{"compound": "magnesium metasilicate", "space_group": "Ibam", "system": "[001]–[010] shear strain: +1.12%", "method": "DFT (PBEsol)", "remark": "without LO-TO splitting", "top zone-centre optical mode [cm^-1]": 1093, "expt.": "unstrained MgSiO3 (R-3): highest zone-centre phonon = 802 cm⁻¹ (powder, 293 K, Raman spectroscopy)"}
{"compound": "PbK4F6", "space_group": "R-3c", "method": "DFT (r2SCAN)", "remark": "has imaginary modes; without LO-TO splitting", "top zone-centre optical mode [cm^-1]": 365}
{"compound": "Sn2RbCsF6", "space_group": "Pm", "system": "fixed CsRbGe2F6 cell", "method": "DFT (r2SCAN)", "remark": "without LO-TO splitting", "top zone-centre optical mode [cm^-1]": 513}
{"compound": "PdSr2H4", "space_group": "I4/mmm", "system": "fixed Ca2PdH4 cell", "method": "DFT (r2SCAN)", "remark": "without LO-TO splitting", "top zone-centre optical mode [cm^-1]": 1849}